First-principles data

## cubic SrF<sub>2</sub>
DFT (r2SCAN) results
hole mass (harmonic mean over directions): 2.245 m_e

## Si<sub>2</sub>P<sub>2</sub>O [#36]
DFT-PBEsol results
hole mass (harmonic mean over directions): 0.693 m_e
shear modulus (Hill average): 36.72 GPa
Young's modulus (Hill average): 81.87 GPa
Poisson's ratio (Hill average): 0.115
longitudinal speed of sound in a polycrystal: 5.840 km/s

## AlAs, -0.5% uniaxial strain along [001]
PBE+D3(BJ) results
hole mass (harmonic mean over directions): 0.239 m_e
energy relative to the unstrained cell: 0.132 meV/atom
uniaxial stress, positive in tension: -0.366 GPa

## antifluorite Li<sub>2</sub>Te [#225], -1.2% uniaxial strain along [111]
DFT (LDA) results
hole mass (harmonic mean over directions): 0.448 m_e

## ordered W<sub>0.5</sub>Mo<sub>0.5</sub>Te<sub>2</sub> [#187]
WC results
remark: doubtful
hole mass (harmonic mean over directions): 1.385 m_e

## CaO, +0.8% uniaxial strain along [111]
DFT (LDA) results
hole mass (harmonic mean over directions): 0.817 m_e

## ZnSiN2 [R-3m]
PBE+D3+U results
hole mass (harmonic mean over directions): 0.716 m_e

## CdTe
DFT-PBEsol results
hole mass (harmonic mean over directions): 0.133 m_e
shear modulus (Hill average): 14.08 GPa
Young's modulus (Hill average): 37.98 GPa
elastic constant C11: 53.19 GPa
elastic constant C12: 36.14 GPa
expt.: hole mass 0.72 m_e, shear modulus 14.2 GPa, Young's modulus 36.52 GPa (cubic), C11 53.3 GPa (cubic, single crystal, 300 K, ultrasonic or resonance frequency), C12 37.4 GPa (single crystal, 300 K)

## NaI [Fm-3m]
DFT-PBE results
hole mass (harmonic mean over directions): 0.814 m_e
shear modulus (Hill average): 8.35 GPa
Young's modulus (Hill average): 21.17 GPa
elastic constant C11: 29.67 GPa
elastic constant C12: 7.92 GPa
expt.: shear modulus 8.5 GPa (polycrystal, 298 K), Young's modulus 22 GPa, C11 29.31 GPa (single crystal, 293 K, ultrasonic), C12 9.12 GPa (single crystal, 300 K)

## WMoS<sub>2</sub>Se<sub>2</sub> [#156], -0.75% biaxial strain in the (0001) plane
vdW-DF-C09 results
hole mass (harmonic mean over directions): 0.832 m_e

## fluorite CaF<sub>2</sub>, -3% biaxial strain in the (001) plane
DFT-PBE results
hole mass (harmonic mean over directions): 1.892 m_e
energy relative to the unstrained cell: 14.18 meV/atom
mean in-plane stress, positive in tension: -5.601 GPa

## w-BN [P63mc], at 10 GPa
WC results
hole mass (harmonic mean over directions): 0.696 m_e

## SnHfO<sub>3</sub> [#148]
r2SCAN+rVV10 results
hole mass (harmonic mean over directions): 0.535 m_e

## In<sub>2</sub>GaAlS<sub>6</sub> [#187], at 3 GPa
GLLB-SC results
hole mass (harmonic mean over directions): 0.958 m_e

## In2AlN3 [I-4m2]
PBEsol+D3 results
hole mass (harmonic mean over directions): 0.213 m_e

## ordered Ga<sub>0.5</sub>Al<sub>0.5</sub>N [#156]
DFT-PBEsol results
hole mass (harmonic mean over directions): 0.621 m_e

## ordered Ge<sub>0.5</sub>Si<sub>0.5</sub>C [#160], +0.8% biaxial strain in the (0001) plane
SCAN results
hole mass (harmonic mean over directions): 0.376 m_e
energy relative to the unstrained cell: 2.007 meV/atom
mean in-plane stress, positive in tension: 4.030 GPa

## zinc-blende BP [F-43m], +2.4% uniaxial strain along [001]
DFT (LDA) results
hole mass (harmonic mean over directions): 0.279 m_e
energy relative to the unstrained cell: 6.467 meV/atom
uniaxial stress, positive in tension: 7.854 GPa

## ScYGaN<sub>3</sub> [#156]
DFT (LDA) results
hole mass (harmonic mean over directions): 0.621 m_e

## Ag<sub>2</sub>HgGeS<sub>4</sub> [#82]
DFT-PBEsol results
hole mass (harmonic mean over directions): 0.167 m_e

## CdIn<sub>2</sub>SiO<sub>6</sub> [#87]
DFT (r2SCAN) results
remark: doubtful
hole mass (harmonic mean over directions): 1.216 m_e

## Cs<sub>2</sub>KLa<sub>3</sub>S<sub>6</sub> [#12]
DFT-PBEsol results
remark: doubtful
hole mass (harmonic mean over directions): 0.758 m_e

## ScCuS2 [P3m1]
DFT-PBEsol results
hole mass (harmonic mean over directions): 0.399 m_e

## Pb<sub>3</sub>ZrTi<sub>2</sub>O<sub>9</sub> [#99], -1% uniaxial strain along [001]
DFT (LDA) results
hole mass (harmonic mean over directions): 0.483 m_e

## Zn2STe [P-4m2]
DFT-PBE results
hole mass (harmonic mean over directions): 0.244 m_e

## InF<sub>3</sub> [#167]
DFT-PBE results
remark: doubtful
hole mass (harmonic mean over directions): 4.424 m_e

## ordered Mg<sub>0.5</sub>Zn<sub>0.5</sub>O [#156]
DFT-PBEsol results
remark: doubtful
hole mass (harmonic mean over directions): 0.738 m_e

## YAlN<sub>2</sub> [#156], +1% biaxial strain in the (0001) plane
DFT (LDA) results
hole mass (harmonic mean over directions): 2.603 m_e
energy relative to the unstrained cell: 1.313 meV/atom
mean in-plane stress, positive in tension: 1.598 GPa

## YScIn<sub>2</sub>N<sub>4</sub> [#160]
vdW-DF-cx results
hole mass (harmonic mean over directions): 0.423 m_e

## ordered Ga<sub>0.75</sub>Al<sub>0.25</sub>P [#160], on the lattice of Ga3AlAs4
DFT (LDA) results
hole mass (harmonic mean over directions): 0.175 m_e

## B1 RbI
DFT-PBE results
hole mass (harmonic mean over directions): 1.097 m_e

## NaCl-type LiI, +1.5% biaxial strain in the (001) plane
DFT (LDA) results
hole mass (harmonic mean over directions): 0.634 m_e
energy relative to the unstrained cell: 1.726 meV/atom
mean in-plane stress, positive in tension: 0.743 GPa